DFT results

| formula | symmetry | case | functional | driving force to decompose in water at pH 7 and 1.23 V [eV per atom] | share of its atoms other than O and H that dissolve or leave as gas at pH 7 and 1.23 V [%] | volume of the solids with oxygen that it turns into at pH 7 and 1.23 V, over its own |
|---|---|---|---|---|---|---|
| orthorhombic Lu3GeS2 | No. 71 | pH: 7 | a Pourbaix diagram (r²SCAN, with tabulated energies of ions and oxides) | 6.14 | 100 | 0.0 |
| hexagonal Pd6SiSb2 | No. 189 | pH: 7 | a Pourbaix diagram (r²SCAN, with tabulated energies of ions and oxides) | 2.13 | 33 | 1.0 |